## Li₂Mg₂P₃O₉N [P2₁3], N-site vacancy (V_N)
HSE06 results
remark: further charges may be stable
(+3/+1) transition level above the valence band: 2.46 eV
(+3/+1) transition level below the conduction band: 5.00 eV
(+1/-1) transition level above the valence band: 4.78 eV
(+1/-1) transition level below the conduction band: 2.68 eV
(-1/-3) transition level above the valence band: 5.94 eV
(-1/-3) transition level below the conduction band: 1.52 eV

## TlAsO₂ [Cc], (010) slab
r2SCAN results
γ_surf: 0.14 J/m²

## Ag₂HgSnSeS₃ [Cm], holes
r²SCAN+SOC results
remark: The undoped crystal's own electrons and holes change the coefficient by 10 μV/K or more up to 10¹⁸ per cm³ at 300 K, up to 10¹⁹ at 600 K and up to 10²⁰ at 900 K, and the second set's often at heavier doping and lower temperature too. Those values, of which some even have their sign reversed, hang on the gap, and on giving electrons and holes the same relaxation time. r2SCAN usually makes a gap too narrow. HSE06 gives these bands a gap of 0.83 eV
Seebeck coefficient (1e+18 cm⁻³ doping, 900 K): -92 μV/K
Seebeck coefficient (1e+19 cm⁻³ doping, 900 K): -6 μV/K
Seebeck coefficient (1e+20 cm⁻³ doping, 900 K): 304 μV/K
Seebeck coefficient (1e+21 cm⁻³ doping, 900 K): 170 μV/K

## Ga2AlTe3 [C2/m], at 600 K
r²SCAN+rVV10 results
lattice component of thermal conductivity (κl): 2.5 W/m·K
isotopically pure lattice thermal conductivity: 2.5 W/m·K
lattice thermal conductivity at a grain size of 100 nm: 1.7 W/m·K
lattice heat diffusivity: 1.9 mm²/s
CV/V: 1.32 MJ/(m³ K)
Cv-weighted anharmonic phonon linewidth as % of frequency: 2.3

## AcI2F [R3m]
r²SCAN shifted to the HSE06 gap+SOC results
no(589 nm): 2.04
refractive index nc at 589 nm: 2.10

## amorphous titanium bismuth oxide (Ti₀.₈₂Bi₀.₁₈O₁.₉₁)
r²SCAN+rVV10 results
remark: a learned potential made the glass
glass-limit thermal conductivity at 300 K from Cahill's formula: 1.1 W/m·K
Cahill–Pohl κ_min in the high-temperature limit: 1.2 W/m·K
longitudinal sound speed cL: 5.65 km s⁻¹
transverse sound velocity vt: 2.98 km s⁻¹

## BaGaTh₆N₄ [P4/mmm]
r2SCAN results
computed energy gap: 0.00 eV

## Na₄MgWO₆ [C2/c], element: Na
r²SCAN+rVV10 results
binding energy Eb of the least strongly bound sodium atom: 4.36 eV
Na extraction potential at the weakest-binding occupied site: 4.36 V
effective volume of the most weakly bound Na atom: -4.6 Å3
change in net cell magnetisation due to a single neutral Na vacancy: 1 μB

## Na₂CaNpO₄ [P2/m]
r2SCAN results
NN Np–O separation: 2.18 Å
NN Ca–O separation: 2.36 Å
NN Na–O separation: 2.43 Å

## KInO₂ [P6₃/mmc]
LDA results
remark: doubtful
hole effective mass (harmonic mean over directions): 1.599 m_0

## α-yttrium sulfofluoride [P4/nmm], Y self-interstitial (Yᵢ)
r²SCAN with HSE06 band edges results
remark: further charges may be stable
(+3/+2) triple donor level above the valence band: 2.07 eV
(+3/+2) triple donor level below the conduction band: 0.21 eV
(+2/+1) double donor level above the valence band: 2.19 eV
(+2/+1) double donor level below the conduction band: 0.09 eV
(+1/0) donor level above the valence band: 2.26 eV
(+1/0) donor level below the conduction band: 0.02 eV

## Cu6ZnGe [P-6m2]
r2SCAN results
mean Bader atomic volume of copper: 11.7 Å3
mean Bader atomic volume of zinc: 11.9 Å3
mean Bader atomic volume of germanium: 14.6 Å3

## PbSTe [P6₃mc], using the SnSTe cell parameters
rev-vdW-DF2 results
lowest zone-center optical phonon frequency (negative if imaginary): -37.84 cm^-1

## CaY2SnC [P4/mmm]
r2SCAN results
ρλ along the worst axis: 112 ×10⁻¹⁶ Ω m²

## Ti₆RhAs₂ [P6̄2m]
r2SCAN results
ε″ (interband, 3 eV): 17
ε″ (interband, 5 eV): 8.8

## hexagonal InGaO₃ (0001)/tetragonal YPO₄ (100) interface
r²SCAN+rVV10 results
interfacial work of separation: 0.867 J/m²
minimum interfacial distance: 2.37 Å
interface dipole (ID): -1.06 eV

## LiMgIn [P3m1], (0001) surface
r2SCAN results
γ_surf: 0.58 J/m²

## Ba₃AlN₃ [P2₁/c]
r2SCAN results
bulk modulus K: 64 GPa

## Ni₂Si (dinickel silicide) [Fm3̄m]
LDA results
volume per atom: 11.8 Å^3/atom
lab value: Ni2Si (P63/mmc): volume = 10.22 Å³/atom (diffraction)

## VRh3Ge2 [Imma]
r2SCAN results
Bader partial charge averaged over V sites: 1.02 e
Bader partial charge averaged over Rh sites: -0.57 e
Bader partial charge averaged over Ge sites: 0.35 e

## ScMn₂GeC [Cmcm]
r2SCAN results
EFG Vzz (C): -2.12 ×10²¹ V/m²
(Vxx − Vyy)/Vzz at the C site: 0.04

## KNaTeO₃·3H₂O [P31c], (112̄0) slab, top layer H, then O (out of O₃H), H, O (out of OH) and H, from the bulk band edges
r2SCAN results
surface ionization potential: 5.66 eV

## BaCuSn₂S₄ [Cmcm]
HSE06 results
computed E_gap with SO coupling: 0.00 eV

## C₁₀H₈ClN₃O₂Zn [P1̄]
r²SCAN+rVV10 results
energy above the convex hull: 219 meV/atom
cohesive energy of the solid: 5.02 eV/atom
ρ: 1.95 g/cm³

## BaAuSb₃ [P2₁/m]
r²SCAN+rVV10 results
unscreened free-carrier plasma energy ħω_p: 4.44 eV
minimum unscreened ħω_p over polarizations: 1.50 eV
lowest plasmon frequency: 11.77 eV
localised surface plasmon Q factor (−ε1/ε2) for 633 nm light: 0.04
solar absorptivity of the opaque material: 43 %
daylight transmission at 10 nm thickness: 26 %

## Zr4CoRh3 [Pm]
r2SCAN results
mean Bader atomic volume of zirconium: 14.1 Å3
mean Bader atomic volume of cobalt: 18.2 Å3
mean Bader atomic volume of rhodium: 22.3 Å3

## Sc₆RuSe₂ [P6̄2m]
PBEsol results
bulk modulus K: 85 GPa

## Na2HgTe [Fm-3m]
PBEsol results
lowest zone-center optical phonon frequency (negative if imaginary): 48.65 cm^-1
extraordinary minus ordinary refractive index: 0.000

## BeZnSi₂P₄ [I4̄], Be-site vacancy (V_Be)
r²SCAN with HSE06 band edges results
remark: further charges may be stable
(+2/-1) transition level above the valence band: 0.49 eV
(+2/-1) transition level below the conduction band: 1.48 eV
(-1/-2) double acceptor level above the valence band: 0.69 eV
(-1/-2) double acceptor level below the conduction band: 1.28 eV

## NaGdSe₂ [R3̄m]
MACE-MPA-0 (machine-learned potential) results
lowest zone-center optical phonon frequency (negative if imaginary): 107.2 cm^-1

## Ir (001)/RuB₂ (110) stack
r²SCAN+rVV10 results
interfacial work of separation: 5.14 J/m²
interfacial work of adhesion (bounded above by 2γ of the metal): 5.14 J/m²
Young–Dupré contact angle: 63 °
equilibrium interfacial distance d0: 1.78 Å

## CuAgZn₆ [P6̄m2]
r2SCAN results
Fermi-level density of states: 0.21 per eV per atom